First-principles data

## Zn₃Ta₂O₈ in C2/c, monoclinic
r²SCAN results
V/N: 12.2 Å³/atom
measured: volume 12.26 Å³/atom (diffraction)

## Nb₃O₂Cl₅ in Pnnm, orthorhombic
r²SCAN shifted to the HSE06 gap results
theoretical blueshift of the absorption onset from the bandgap: 0.04 eV
absorption threshold for vertical transitions at α = 10 μm⁻¹: 2.25 eV
α_direct at λ = 589 nm: 7.2 per μm
ideal solar conversion efficiency of a 0.5 micron thick PV cell without phonon-assisted absorption: 25.1 %

## tetragonal GeS₂ in I4̄2d, tetragonal
GAM results
V/N: 25.3 Å³/atom
measured: volume 22.88 Å³/atom (diffraction)

## Rb₃SbF₆ in R3, rhombohedral, (0001) in-plane biaxial strain of +2%, no out-of-plane cell relaxation
HSE06+BSE results
binding energy of the lowest Q = 0 exciton: 1.932 eV
E_X (lowest bright state): 3.794 eV
real part of the complex refractive index at 589 nm with excitonic effects: 1.637

## Pt₃Bi₄ in C2/m, monoclinic
r²SCAN+rVV10 results
width of the photon-energy range with hyperbolic dispersion: 0.00 eV
mean ε2 over 800–2500 nm (interband only, no Drude term): 55

## scheelite-type ScVO₄, Sc-on-vanadium antisite defect, in the growth limit that most favours this defect
r²SCAN with HSE06 band edges results
remark: further charges may be stable
formation energy in the 0 charge state with the Fermi level at the valence band maximum: 3.59 eV
formation energy in the -2 charge state with the Fermi level at the valence band maximum: 6.20 eV

## BaAcSbTe in R3m, rhombohedral
r²SCAN+rVV10 results
density-of-states mass of conduction electrons: 0.84 m0
N_c at room temperature: 1.9e+19 cm^-3
energy separation to the next conduction band: 2.28 eV
m_h*: 0.58 m0
hole DOS mass m_dh: 0.96 m0
N_v at room temperature: 2.4e+19 cm^-3

## amorphous GeTeSe (atomic ratio Ge:Te:Se = 45:17:38)
r²SCAN with HSE06's shift results
remark: a learned potential made the glass
optical constant n at 1550 nm: 3.558